First-principles data

S4 Se4 V5 (C2/m) by r2SCAN → electron mass (along b) 4.1 m_e, electron mass (at 2° from the normal to the ab plane) 5.0 m_e, electron mass (at 2° from a) 11 m_e
ZnNi3O4 (Pm-3n) by CHGNet 0.3.0 (machine-learned potential) (remark: without LO-TO splitting) → top optical phonon 422 cm⁻¹
Al1 As4 B2 In1 (Pmm2) by PBEsol → lowest optical phonon at the zone centre (negative if imaginary) 54.99 cm⁻¹
C1 N2 O2 V2 (P-3m1), at 600 kelvin by r2SCAN → lattice thermal conductivity 4.7 W/(m K), isotopically pure lattice thermal conductivity 4.7 W/(m K), lattice thermal conductivity in 100 nm grains 4.1 W/(m K), lattice thermal diffusivity 1.3 mm²/s, isochoric heat capacity 3.52 MJ/(m³ K), heat capacity weighted anharmonic linewidth percent of frequency 3.3
D019 WIr3, +1.6% (11-20) biaxial strain, out-of-plane dimension fixed by MS2 → density of states within about 0.2 eV of the Fermi level 0.559 states/eV per atom
Al4 Cr2 O9 (P-3c1) by r2SCAN+U → field gradient Vzz (Cr) 0.54 ×10²¹ V/m², field gradient's asymmetry (Cr) 0.02, quadrupole coupling size (Cr) 1.96 MHz, highest NQR line (Cr) 0.979 MHz
Ga2 Rh8 V1 (C2/m) by r2SCAN → permittivity at 633 nm (ε1) -17, permittivity at 633 nm (ε2) 41
Bi1 Mg1 Zn1, 2D form by PBEsol → density of states within about 0.4 eV of the Fermi level 0.230 states/eV per atom
Co3 Hf4 Ru1 (I4/mmm) by r2SCAN → magnetisation 0.27 T, spin polarisation at Fermi level 64 %
silicon telluride (Si2Te3) (R-3m) by vdW-DF-cx → density 5.71 g/cm³, energy above competing phases 42 meV/atom, states at Fermi level 0.48 per eV per atom [experiment: Si2Te3 (hexagonal, P-31c): density = 4.5 g/cm³]
Cr2 Ni1 O6 Zr1 (R-3) by r2SCAN+U → net moment 0.00 μB per atom
a-Ge–Te–Se (17 at.% Ge, 15 at.% Te and 68 at.% Se) by r2SCAN+rVV10 (remark: a learned potential made the glass) → mean Born charge (Ge) 2.46 e, mean Born charge (Se) -0.77 e, mean Born charge (Te) 0.72 e
rhombohedral BaTiO3 (R3m), F on O's site by r2SCAN with HSE06 band edges (remark: further charges may be stable) → unpaired electrons (charge +1) 0.00, unpaired electrons (charge 0) 1
S2 Sb5 Se5 (C2/m) by r2SCAN+rVV10 → energy of formation -0.20 eV per atom
manganese hexacyanoosmate(II) (Mn2Os(CN)6) (P-31m) by r2SCAN → vibrational free energy (50 K) 103 meV/atom, vibrational free energy (100 K) 101 meV/atom, vibrational free energy (200 K) 92 meV/atom, vibrational free energy (298 K) 76 meV/atom, vibrational free energy (600 K) -6 meV/atom, vibrational free energy (1000 K) -164 meV/atom
Al4 Hf1 Ti1 (F-43m) by PBEsol (remark: doubtful) → resistivity at 300 K 31.8 μΩ cm
Ga1 Mg3 Pd4 (I4/mmm) by r2SCAN → width of hyperbolic range 0.00 eV, mean interband ε2 from 800 to 2500 nm 16
Al4 Cu2 Mo1 Nb1 (P-4m2) by LDA → calculated band gap 0.00 eV
Cs8 O4 Rb3 (P-3m1), (01-12) slab by r2SCAN+rVV10 → surface energy 0.15 J/m²
TiVS3 (P21/m) by r2SCAN → net moment 0.00 μB per atom
Fe1 Ni4 Rh1 (P6/mmm) by r2SCAN → colour CIELAB (L*) 85, colour CIELAB (a*) 0.00, colour CIELAB (b*) -1, colour CIELAB (C*) 1
Ga3 Ir1 Sc3 Si2 (P-62m) by r2SCAN → resistivity times mean free path along worst axis 34.3 ×10⁻¹⁶ Ω m²
Ba2 N8 Si5 (Pmn21), at 600 kelvin by r2SCAN → lattice thermal conductivity within one 100 nm grain (a) 4.3 W/(m K), lattice thermal conductivity within one 100 nm grain (b) 3.1 W/(m K), lattice thermal conductivity within one 100 nm grain (c) 3.8 W/(m K)
La1 S3 Sc2 (P-3m1) by r2SCAN → calculated band gap 0.00 eV
Co3 Mn1 Sb12 (R-3) by HSE06 → calculated gap of one spin 0.62 eV
Hf2SnO (Fdd2), at 2 GPa by MS-PBEl → volume 17.8 Å³ per atom
Cs2Zn(SO4)2·6H2O Tutton's salt by r2SCAN → field gradient Vzz (Cs) 2.89 ×10²¹ V/m², field gradient's asymmetry (Cs) 0.98, quadrupole coupling size (Cs) 0.239 MHz, highest NQR line (Cs) 0.046 MHz, field gradient Vzz (Zn) -2.86 ×10²¹ V/m², field gradient's asymmetry (Zn) 0.69
Ir2 Mg3 Ti1 (Fd-3m) by r2SCAN → unscreened plasma energy of free electrons 2.47 eV, lowest plasmon 12.22 eV, sunlight absorbed by an opaque piece 46 %, daylight through a 10 nm film 16 %, mean interband ε2 from 800 to 2500 nm 27
C4H8BNaO4 (C2/c) by r2SCAN+rVV10 → volume 8.6 Å³ per atom [experiment: volume = 9.01 Å³/atom (113 K, diffraction)]
Br4 O1 Rb6 (R-3c) by r2SCAN+rVV10 → quadrupole coupling size (O) 0.068 MHz, highest NQR line (O) 0.020 MHz
Cu1 Li2 O8 W2 (P-1) by r2SCAN → elastic constant (C45) 2.6 GPa, elastic constant (C46) -13.5 GPa, elastic constant (C56) 8.9 GPa
PbTiO3 (R-3) by HSE06+D3 → energy of formation -2.36 eV per atom [experiment: PbTiO3 (P4mm): formation enthalpy = -1191 kJ/mol (single crystal, 298 K, Knudsen effusion mass spectrometry with DSC heat capacities)]